Computed values

r2SCAN predicts that Mg2TiSnO6 in R3 has a static dielectric constant of 17.0.
r2SCAN gives MgHfZnSn in Pmmm a wavelength (dip in reflectance) of 720 nm and a reflectance (dip in reflectance) of 50 %.
r2SCAN predicts that ilmenite-type lithium metatantalate in R-3 has a formation energy of -2.89 eV per atom. In the lab, LiTaO3 (rhombohedral, R3c) shows a formation enthalpy of -1416 kJ/mol (powder, 298 K, oxide melt solution calorimetry with thermochemical cycle).
r2SCAN predicts that BaWTeO5F2 in P21/c (T = 300 K) has a frequency below which heat is carried (50%) of 37 cm-1 and a frequency below which heat is carried (90%) of 356 cm-1.
r2SCAN+U gives FeGaIrO6 in P-31c a formation energy of -1.35 eV per atom.
r2SCAN+rVV10 gives LaFe in R-3m a density of 6.64 g/cm³.
r2SCAN predicts that La2FeAlO6 in I4/m (+3% biaxial strain in the (001) plane, other dimensions held) (remark: not the ground state; without LO-TO splitting) has a highest zone-center phonon frequency of 684 cm⁻¹.
HSE06 predicts that AgCuCo2O4 in P-6m2 has a mean electron effective mass of 0.75 electron masses.
r2SCAN gives AgPd2O4 in Fd-3m an elastic constant (C11) of 158 GPa, an elastic constant (C12) of 147 GPa and an elastic constant (C44) of 24.2 GPa.
HSE06 predicts that CsGeIBr2 in P4/mmm has a theoretical least direct gap of 0.68 eV, a theoretical band gap with spin-orbit coupling of 0.58 eV and a theoretical least direct gap with spin-orbit coupling of 0.58 eV.
r2SCAN+rVV10 predicts that Ag2PoBr8 in C2/m has a theoretical band gap of 1.35 eV.
r2SCAN predicts that Zr2NiCu3Si4 in P-4m2 has an absorption of a small sphere in water (400 to 700 nm) of 13 μm²/μm³ and an absorption of a small sphere in water (700 to 1350 nm) of 4.8 μm²/μm³.
r2SCAN+rVV10 gives Na2SrOsCl8 in P2/m a mean electron effective mass of 48.00 electron masses.
r2SCAN predicts that ScIr3B in Pm-3m has a volume of 14.0 Å³ per atom. In the lab, ScIr3B (Pm-3m) shows a volume of 12.79 Å³/atom (diffraction).
r2SCAN predicts that LiCuZrSe3 in P21/m has a nearest neighbours (Cu–Se) of 2.39 Å, a nearest neighbours (Zr–Se) of 2.64 Å and a nearest neighbours (Li–Se) of 2.85 Å.
HSE06 predicts that LiLa(CN2)2 in P21/m has a theoretical least direct gap of 4.37 eV and a theoretical band gap with spin-orbit coupling of 4.27 eV.
HSE06+SOC gives mobile electrons in yttrium oxyorthogermanate in Pnma a Seebeck coefficient at 300 K (doping 1e+18 per cm³) of -394 μV/K, a Seebeck coefficient at 300 K (doping 1e+19 per cm³) of -205 μV/K and a Seebeck coefficient at 300 K (doping 1e+20 per cm³) of -64 μV/K.
r2SCAN predicts that rubidium monouranate in I4/mmm (remark: without LO-TO splitting) has a highest zone-center phonon frequency of 674 cm⁻¹.
r2SCAN predicts that the LaMg2Ni9(0001) surface in R-3m has a surface energy of 1.89 J/m².
r2SCAN+SOC predicts that electrons in Cu2InAlS4 in I-4 has a Seebeck coefficient at 300 K (doping 1e+18 per cm³) of -290 μV/K, a Seebeck coefficient at 300 K (doping 1e+19 per cm³) of -120 μV/K and a Seebeck coefficient at 300 K (doping 1e+20 per cm³) of -33 μV/K.
r2SCAN gives Rb2K3IrO6 in C2/m a mean electron effective mass of 24.00 electron masses.
the study of a magnetic slab (r2SCAN) predicts that Mn2AsTe in Pna21 has a rise of the most magnetic element's moment at the face of -0.08 μB.
r2SCAN shifted to the HSE06 gap predicts that Ba2BiOsO6 in R-3 has a refractive index at long wavelengths of 2.41, an electronic permittivity of 5.80, a refractive index at 589 nm of 2.60, a birefringence at long wavelengths of 0.031, a birefringence at 589 nm of 0.065 and an onset of direct absorption at 1 per μm of 2.48 eV.
r2SCAN predicts that La3Pt4Ge2 in C2/m has a wavelength (dip in reflectance) of 490 nm and a reflectance (dip in reflectance) of 38 %.
GW (G0W0 from r2SCAN) gives LiGaAs2O7 in C2 a theoretical band gap of 6.15 eV.
r2SCAN+rVV10 predicts that Sr2GaSiP in P21/m has a field gradient Vzz (Ga) of 14.3 ×10²¹ V/m², a field gradient's asymmetry (Ga) of 0.15, a quadrupole coupling size (Ga) of 59.2 MHz, a highest NQR line (Ga) of 29.7 MHz, a field gradient Vzz (Si) of -1.19 ×10²¹ V/m² and a field gradient's asymmetry (Si) of 0.66.
r2SCAN gives IrAlSi in Amm2 an interband ε2 (0.5 eV) of 17, an interband ε2 (0.75 eV) of 20, an interband ε2 (1 eV) of 16, an interband ε2 (1.25 eV) of 14, an interband ε2 (1.5 eV) of 15 and an interband ε2 (2 eV) of 15.
r2SCAN+DMFT at 600 K with no U on the anions, paramagnetic, at long wavelengths predicts that MgNi4O8 in R-3m has a long-wave refractive index by DMFT of 3.06.
r2SCAN predicts that YTa6C3S6 in C2/m has an absorption of a small sphere in water (400 to 700 nm) of 16 μm²/μm³ and an absorption of a small sphere in water (700 to 1350 nm) of 10 μm²/μm³.
HSE06 predicts that a calcium dopant on a zirconium site complexed with a titanium dopant on a zirconium site (Ca(Zr)–Ti(Zr)) in monoclinic zirconium oxide in P21/c has a binding energy (positive if they attract) (Ca_Zr(-2) + Ti_Zr(0) → Ca_Zr–Ti_Zr(-2)) of 0.35 eV and a binding energy (positive if they attract) (Ca_Zr(-2) + Ti_Zr(-1) → Ca_Zr–Ti_Zr(-3)) of -0.25 eV.
r2SCAN gives Ti4WCo5 in P4/mmm (remark: metallic, and in good metals electrons carry most of the heat) a bulk over shear modulus of 1.90, a longitudinal sound speed of 6.02 km/s, a transverse sound speed of 3.35 km/s, a mean sound speed of 3.73 km/s, a Debye temperature of 468 K and a minimum lattice thermal conductivity of 1.3 W/(m K).
r2SCAN with HSE06 band edges gives ZrO2 with a Ru3Ba overlayer (remark: a learned potential made the glass; doubtful) a hole barrier of 4.267 eV.